Computed values

* SrCu2SbAs [P4/nmm]: r2SCAN mean interband ε2 from 800 to 2500 nm 22
* orthorhombic La12Ga5Al [Immm, No. 71]: r2SCAN Curie temperature 14 K, mean field temperature 21 K, Curie Weiss temperature 16 K
* triclinic SnPbCd2Br4I4 [P-1, No. 2], +2.25% biaxial strain in the (100) plane: r²SCAN+rVV10 volume 36.6 Å³/atom
* rhombohedral CaAl2O(BO3)2 [R-3c, No. 167], La_Ca defect, in the growth that favours it most: r²SCAN with HSE06 band edges formation energy with Fermi level at valence band top (charge +1) -3.15 eV, formation energy with Fermi level at valence band top (charge 0) 2.55 eV, formation energy with Fermi level at valence band top (charge -1) 8.68 eV
* orthorhombic Y3Ru2Ge3 [Cmcm, No. 63]: r2SCAN superconducting temperature at other mu star (0.10) 0.38 K, superconducting temperature at other mu star (0.16) 0.00 K
* Y2CuZnAs2O2 [P-4m2], at 300 K: r2SCAN cubic forces at classical thermal displacements percent of harmonic 18, four phonon percent of heat carrying phonons scattering 10, tunnelling percent of conductivity 3
* tetragonal RuRh4Pt5 [P4/mmm, No. 123]: r2SCAN spin polarisation at Fermi level 6 %
* trigonal LaMgCu2Ga2 [P-3m1, No. 164]: r2SCAN wavelength (dip in reflectance) 580 nm, reflectance (dip in reflectance) 46 %
* ZrSnS3 [Pnma], interstitial S: r²SCAN+rVV10 with HSE06 band edges (remark: further charges may be stable) transition level above valence band (0/-2) 1.15 eV, transition level below conduction band (0/-2) 0.38 eV
* tetragonal Ga2SiSe [I-42d, No. 122]: r2SCAN nearest neighbours (Ga–Si) 2.38 Å, nearest neighbours (Ga–Se) 2.56 Å
* monoclinic Rb2ReO2F4 [C2/m, No. 12]: HSE06 computed least direct gap 3.40 eV
* orthorhombic Bi3AlO6 [Cmc21, No. 36]: r2SCAN formation energy -1.72 eV/atom
* orthorhombic ScBiO4 [Cmmm, No. 65]: evGW0@r²SCAN computed band gap 2.10 eV
* CaCu5-type LaCo5: r2SCAN nearest neighbours (Co–Co) 2.43 Å, nearest neighbours (La–Co) 2.97 Å
* monoclinic SrGd2F8 [C2/m, No. 12]: r2SCAN quadrupole coupling size (Gd) 343 MHz, highest NQR line (Gd) 172 MHz
* orthorhombic ScTaC [Pmmn, No. 59]: r2SCAN volume 15.4 Å³/atom
* Ge→Se substitution at the TiGe2(010)/Ge(001) junction interface, 1.24×10¹⁴ per cm²: r2SCAN (remark: the Fermi level reaches a band edge; an idealized interface; this method failed its lab check) electron barrier 0.34 eV, hole barrier 0.01 eV
* monoclinic TaCoRh [C2/m, No. 12], -1.5% biaxial strain in the (001) plane: PET-OMat-S (machine-learned potential) lowest optical phonon at the zone centre (negative if imaginary) 106.5 cm⁻¹
* orthorhombic Y6IrIn2 [Amm2, No. 38]: r2SCAN site moments (Ir) 0.03 μB, site moments (In) -0.08 μB
* K2S(110)/RbHoSe2(0001) stack, lattice match 2: r²SCAN+rVV10 work of separation 0.505 J/m², shortest distance across 3.01 Å, interface dipole 1.87 eV
* cubic Rb10SrSn12 [I-43m, No. 217]: r2SCAN highest phonon frequency 152 cm-1, mean phonon frequency 79 cm-1, Debye temperature of the mean phonon frequency 151 K, widest phonon gap 21 cm-1, zero point energy 14.7 meV/atom, isochoric specific heat at 298 K 0.239 J/(g K)
* rock-salt cadmium telluride [Fm-3m, No. 225]: LDA volume 26.3 Å³/atom; vs lab value: CdTe (F-43m): volume = 34.01 Å³/atom (diffraction)
* orthorhombic Ba2CrF6 [Cmce, No. 64]: PBEsol+U net magnetic moment 0.44 μB/atom
* chalcopyrite zinc silicon arsenide, As_Zn defect: r²SCAN with HSE06 band edges emission width at 300 K (hole capture at charge 0) 0.40 eV
* tetragonal ZnInAlTe4 [I-4, No. 82]: r²SCAN+rVV10 highest phonon frequency 329 cm-1, highest longitudinal phonon frequency at gamma 327 cm-1, mean phonon frequency 136 cm-1, Debye temperature of the mean phonon frequency 261 K, widest phonon gap 72 cm-1, zero point energy 25.3 meV/atom
* orthorhombic Sr2Ru4Si2AsP [Amm2, No. 38], -1% uniaxial strain along [010]: PBEsol density of states within about 0.2 eV of the Fermi level 0.471 states/eV per atom, energy relative to the unstrained cell 1.412 meV/atom, uniaxial stress, positive in tension -2.565 GPa
* glassy Zr33.33O66.67, As_O defect, mean over sites: r2SCAN (remark: the same calculation in HSE06 failed its lab check; a learned potential made the glass) transition level above valence band (+1/0) 2.94 eV, transition level above valence band (0/-1) 2.52 eV, transition level above valence band (+1/-1) 2.73 eV
* monoclinic KZnBr3·2H2O [P21/c, No. 14]: r2SCAN electron Frohlich coupling 3.34, electron polaron binding 94 meV, electron polaron mass 0.82 m_e, hole Frohlich coupling 9.28, mean longitudinal polar phonon 27 meV
* hexagonal HfVSe2Te2 [P-6m2, No. 187], on the lattice of HfMoSe2Te2: r²SCAN+rVV10 net magnetic moment 0.19 μB/atom
* monoclinic HfO2 [P21/c], Nb on Hf's site next to Sc on Hf's site: HSE06 net spin moment (charge +1) 1 μB, net spin moment (charge 0) 0 μB, net spin moment (charge -1) 1 μB, net spin moment (charge -2) 2 μB
* Sr3RuN3 [Cmcm], 99Ru Mössbauer spectrum: r2SCAN isomer shift against Ru metal (Ru) 0.25 mm/s, quadrupole coupling (Ru) -0.49 mm/s, field gradient Vzz (Ru) -6.30 ×10²¹ V/m², field gradient's asymmetry (Ru) 0.14
* monoclinic NaTl2PaSe4 [P2/m, No. 10]: HSE06 computed least direct gap 1.94 eV, computed band gap with spin-orbit coupling 1.22 eV, computed least direct gap with spin-orbit coupling 1.64 eV